Computed values

| crystal | space group | system | theory | remark | result | experiment |
|---|---|---|---|---|---|---|
| vulcanite CuTe | Pmmn | +4.5% biaxial strain in the (001) plane, other dimensions held | r2SCAN+D3(BJ) | - | lowest ω_opt(Γ) (< 0 if imaginary) 71.75 1/cm | - |
| LaMg4Ni | Pmma | - | DFT (r2SCAN) | - | elastic stiffness constant C11 54.2 GPa; elastic stiffness constant C12 48.7 GPa; elastic stiffness constant C13 34.9 GPa; elastic stiffness constant C22 55.4 GPa; elastic stiffness constant C23 38.4 GPa; elastic stiffness constant C33 71.5 GPa | - |
| RbSb3Se5 | P21/c | - | r2SCAN+rVV10 | - | Sb–Se nearest-neighbor distance 2.55 angstrom; Rb–Se nearest-neighbor distance 3.50 angstrom | - |
| potassium copper phosphate (KCuPO4) | Pbca | - | r2SCAN+U | - | cell volume per atom 15 Å^3/atom | volume 14.68 Å³/atom (diffraction) |
| RhPtIn4 | P4/mmm | - | DFT (r2SCAN) | - | ΔEf -0.5 eV/atom | - |
| LaSbSe | Imm2 | - | r2SCAN+rVV10 | - | lightness in the CIE L*a*b* color space 63; CIELAB a* -2; CIELAB b* 2; CIE 1976 a,b chroma 3 | - |
| Ta0.31Te0.69O2.155 glass | - | - | r2SCAN+rVV10 | a learned potential made the glass | phonon heat capacity Cv(100 K) in the harmonic approximation 0.161 kJ/(kg K); phonon heat capacity Cv(150 K) in the harmonic approximation 0.226 kJ/(kg K); phonon heat capacity Cv(200 K) in the harmonic approximation 0.275 kJ/(kg K); phonon heat capacity Cv(250 K) in the harmonic approximation 0.312 kJ/(kg K); phonon heat capacity Cv(300 K) in the harmonic approximation 0.339 kJ/(kg K); phonon heat capacity Cv(400 K) in the harmonic approximation 0.374 kJ/(kg K) | - |
| Sr3O(CO4) | I4/mcm | V(Sr), site 8h at 0.18 0.68 0 | r2SCAN with HSE06 band edges | further charges may be stable | emission bandwidth at 300 K for electron capture by a center of charge -1 0.60 eV | - |
| Li2Pb3HfS6 | C2/m | - | r2SCAN shifted to the HSE06 gap | - | calculated absorption onset energy minus bandgap 0.61 eV; optical absorption edge at 10 μm⁻¹ (direct transitions only) 2.99 eV; direct optical absorption coefficient α at λ = 589 nm 0.00 per μm; maximum theoretical PV efficiency for a 0.5-micrometer-thick absorber (direct absorption only) 9.4 % | - |
| LiHgZn2F8 | Cmmm | - | DFT (r2SCAN) | - | effective mass of holes in the b direction 1.4 mₑ; m*h,∥c 5.2 mₑ; hole effective mass along the a axis 16 mₑ | - |
| Na3AgS2 | Ibam | at 300 K | DFT (r2SCAN) | - | percentage ratio of third-order to harmonic forces under classical thermal sampling 27; percentage contribution of four-phonon processes to the scattering of heat-carrying phonons 18; percentage of κ_lat carried by phonon coherences 13 | - |
| ordered TiS1.2Te0.8 | P3m1 | - | TASK | - | electronic DOS in a window of about ±0.4 eV centered on the Fermi energy 0.415 states/eV per atom | - |
| Ag2HgSiTeS3 | Cm | (001) facet | r2SCAN+rVV10 | may be polar | surface energy σ 0.9 J/m² | - |
| AcCoIrO6 | P312 | - | r2SCAN+U shifted to the HSE06 gap | - | calculated absorption onset energy minus bandgap 0.30 eV; optical absorption edge at 10 μm⁻¹ (direct transitions only) 2.21 eV; direct optical absorption coefficient α at λ = 589 nm 0.78 per μm; maximum theoretical PV efficiency for a 0.5-micrometer-thick absorber (direct absorption only) 18.3 % | - |
| Rb2SbClF6 | C2/m | - | r2SCAN shifted to the HSE06 gap | - | long-wavelength index of refraction 1.43; electronic dielectric constant 2.04; refractive index at 589 nm 1.44; birefringence Δn at long wavelengths 0.018; birefringence at 589 nm 0.017; Abbe number Vd 50 | - |
| YInV2O8 | I-4 | - | r2SCAN+D3(BJ)-ATM | - | cell volume per atom 11 Å^3/atom | - |
| LaCuZnP2 | P3m1 | - | r2SCAN+SOC | The undoped crystal's own electrons and holes change the coefficient by 10 μV/K or more up to 10¹⁸ per cm³ at 300 K, up to 10¹⁹ at 600 K and up to 10²⁰ at 900 K, and the second set's often at heavier doping and lower temperature too. Those values, of which some even have their sign reversed, hang on the gap, and on giving electrons and holes the same relaxation time. r2SCAN usually makes a gap too narrow. HSE06 gives these bands a gap of 0.48 eV | thermopower S (undoped, T = 300 K) -57 uV/K; thermopower S (undoped, T = 600 K) -43 uV/K; thermopower S (undoped, T = 900 K) -34 uV/K | - |
| Na2Ni3O6 | P-1 | - | r2SCAN+U | - | calculated energy gap for the semiconducting spin direction 2.73 eV | - |
| RaAl(BO3)F2 | P-62c | - | DFT (r2SCAN) | - | EFG tensor eigenvalue Vzz for Ra -1.14 ×10²¹ V/m²; electric field gradient asymmetry η at the radium nucleus 0.00; EFG tensor eigenvalue Vzz for Al 1.65 ×10²¹ V/m²; electric field gradient asymmetry η at the aluminum nucleus 0.00; size of the Al NMR quadrupolar coupling CQ 5.84 MHz; highest pure quadrupole resonance frequency of aluminum 1.75 MHz | - |
| Ca2PbSnTe4 | I4/mmm | - | r2SCAN+rVV10 | - | calculated direct band gap 0.59 eV; calculated SOC-corrected band gap 0.05 eV | - |
| Y4SnAsS2 | Imma | - | DFT (r2SCAN) | - | calculated band-gap energy 0.0 eV | - |
| Fm-3m Li2S(110) on I-42d ZnGeAs2(110) | - | - | r2SCAN+rVV10 | - | work of interfacial separation 1.04 J/m²; closest atomic contact across the interface 2.43 angstrom; interfacial dipole -1.40 eV | - |
| BeCdSn2As4 | I-4 | Sn(Cd) | hybrid DFT (HSE06) | further charges may be stable | transition level ε(2+/+) measured from the VBM 0.81 eV; transition level ε(2+/+) measured down from the CBM 0.02 eV; transition level ε(+/0) measured from the VBM 0.83 eV; transition level ε(+/0) measured down from the CBM 0.00 eV | - |
| Fr2TlScCl6 | Fm-3m | - | PET-MAD-S 1.6+D3(BJ) (machine-learned potential) | - | compression modulus 22 GPa | - |